Calculated properties

sX-LDA gives a Pd dopant on a Lu site (Pd_Lu) in fergusonite NbLuO4 (1 of 4 replaced) a computed widest DOS gap near the Fermi level EF of 2.025 eV, a computed energy gap between occupied and unoccupied states of 2.025 eV, a total spin magnetic moment of the cell of 1 μ_B and a maximum local spin moment of 0.677 μ_B.

HSE gives rhombohedral CrSiTe3 (#148) a computed widest DOS gap near the Fermi level EF of 0.841 eV, a computed energy gap between occupied and unoccupied states of 0.841 eV and a maximum local spin moment of 3.444 μ_B. Experiment gives it a band gap of 0.4 eV (layered rhombohedral R-3, single crystal, 300 K, UV-visible absorption) and an ordered moment of 2.8 μB (rhombohedral van der Waals layered, single crystal, for Cr, 2 K, isothermal magnetization).

HISS gives a neutral vacancy on the Pb sublattice (V_Pb) (next to 3 S and 3 Se) in triclinic SnPb7S6Se2 (#2) (periodic cell with 32 atoms) a computed widest DOS gap near the Fermi level EF of 1.146 eV and a computed energy gap between occupied and unoccupied states of 1.146 eV.

CAM-B3LYP gives a neutral Sn-on-Zn antisite defect (Sn_Zn) (site 1 of 2) in tetragonal SnZn2SiN4 (#82) (periodic cell with 40 atoms) (remark: doubtful) a computed widest DOS gap near the Fermi level EF of 2.986 eV.

r2SCAN+SOC predicts that monoclinic Mo3WSe6Te2 (#8) has a computed widest DOS gap near the Fermi level EF of 0.816 eV and a computed energy gap between occupied and unoccupied states of 0.816 eV.

HSE gives Gd substituting for La (site 1 of 2) in La2W2O9 (P-1) (1 in 4) a computed widest DOS gap near the Fermi level EF of 4.398 eV, a computed energy gap between occupied and unoccupied states of 4.398 eV, a total spin magnetic moment of the cell of 7 μ_B and a maximum local spin moment of 6.849 μ_B.

r2SCAN+rVV10 gives a neutral vacancy on the Ge sublattice (V_Ge) (site 1 of 2) in trigonal SnGe2Te3 (#156) (periodic cell with 24 atoms) a computed widest DOS gap near the Fermi level EF of 0.364 eV and a computed energy gap between occupied and unoccupied states of 0.000 eV.

HSE predicts that an In dopant on a Mn site (In_Mn) in cubic perovskite MnTlCl3 (#221) (1 of 6 replaced) (remark: doubtful: the moment doesn't fit the electron count, so bands are partly filled on this k-mesh) has a computed widest DOS gap near the Fermi level EF of 1.382 eV, a computed energy gap between occupied and unoccupied states of 0.000 eV, a total spin magnetic moment of the cell of 4.5 μ_B and a maximum local spin moment of 4.536 μ_B.